Computed values

| Formula | Symmetry | Case | observed | Theory | Remark | net magnetic moment μ [μ_B/atom] |
|---|---|---|---|---|---|---|
| triclinic HgCdIn6Ge6Sb2O28 | P1 | - | - | r2SCAN | - | 0.00 |
| orthorhombic Hf3Re | Immm | - | - | PBEsol | - | 0.00 |
| ZrTi2AuO | P4/mmm | - | - | r2SCAN | - | 0.00 |
| monoclinic Ra2AgCl6 | P2_1/c | - | - | r2SCAN+rVV10 | - | 0.11 |
| HgNiSe2 | I212121 | - | - | r2SCAN+rVV10 | - | 0.00 |
| cubic SrY12Ni6 | Im-3 | - | - | r2SCAN | - | 0.00 |
| trigonal BaFeRuO6 | P312 | - | - | r2SCAN+U | - | 0.00 |
| In4Se3S2 | C2/m | - | - | r2SCAN+rVV10 | - | 0.00 |
| orthorhombic PoTeSe | Pmn2_1 | - | - | rev-vdW-DF2 | - | 0.00 |
| tetragonal MnPt2Sb | I4/mmm | - | - | OFR2 | - | 0.99 |
| Mn6NiBi2 | P-62m | -1% biaxial strain in the (10-10) plane | - | optB88-vdW | doubtful | 0.03 |
| Mn3OF6 | P1 | - | - | r2SCAN+U | - | 1.30 |
| cubic Ti16Fe15Ge | Fm-3m | - | - | r2SCAN | the magnetic order is undecided | 0.23 |
| orthorhombic Ga2Sn2O5 | Cccm | - | - | r2SCAN+rVV10 | - | 0.00 |
| rhombohedral V2Te3 | R-3c | - | - | r2SCAN | - | 0.81 |
| rhombohedral barium hexafluorogermanate (BaGeF6) | R-3 | - | - | r2SCAN+rVV10 | - | 0.00 |
| trigonal VWS3Se | P3m1 | - | - | HSE06+D3(BJ) | - | 0.16 |
| rhombohedral Fr2RbVF6 | R-3m | - | - | r2SCAN+U | - | 0.20 |
| tetragonal vanadyl molybdate (VMoO5) | P4/n | - | - | PBE0 | in its own antiferromagnetic order | 0.00 |
| orthorhombic Sr2FeCuO4 | Amm2 | 1 + 1 superlattice | - | SCAN+rVV10 | - | 0.54 |
| cubic Mn3Ge | Pm-3n | on the lattice of Mo3Ge | unstrained Mn3Ge (D0_22, I4/mmm): saturation moment per atom 0.23 μB (298 K, composition Mn3.4Ge) | PBEsol | - | 2.42 |
| cubic Rb2PaUS6 | Fm-3m | - | - | r2SCAN+rVV10 | - | 0.00 |
| triclinic KCaCu2Cl6 | P-1 | - | - | r2SCAN+rVV10 | - | 0.10 |
| trigonal Pu2AsI2 | P-3m1 | - | - | r2SCAN+rVV10 | - | 2.20 |
| CaMgFeTe3 | Cc | - | - | r2SCAN | - | 0.00 |
| rhombohedral GdGa3O6 | R3 | +2.4% uniaxial strain along [0001], other dimensions held | - | HSE06 | - | 0.70 |
| tetragonal Mn2VAl | P4/mmm | - | Mn2VAl (Fm-3m): saturation moment per atom 0.4575 μB (polycrystal, 5 K, SQUID VSM magnetisation) | r2SCAN | - | 1.00 |
| orthorhombic Rb2Co3S4 | Ibam | - | - | r2SCAN | - | 0.00 |
| monoclinic Ca2GaGeN | P2_1/m | - | - | r2SCAN | - | 0.00 |
| tetragonal NaFe2F6 | P4_2nm | - | - | r2SCAN+U | - | 0.11 |
| CeMnPuO6 | P42nm | - | - | r2SCAN+U | - | 0.78 |
| LaBi3Ni4O12 | P1 | - | - | r2SCAN+U | - | 0.00 |